First-principles data

At the r2SCAN+rVV10 level, Ba6BiAs2Cl3 [C2/m] shows a theoretical energy band gap of 0.76 eV.
According to DFT-r2SCAN, MgScZr2 [Pmm2] has a theoretical energy band gap of 0.00 eV.
According to DFT-HSE06, ScCoH3 [Cmcm] has a theoretical energy band gap of 0.49 eV.
At the HSE06+D3 level, CBTSe [Ama2] shows a theoretical energy band gap of 1.75 eV. Measurements on it find a band gap of 1.72 eV (powder).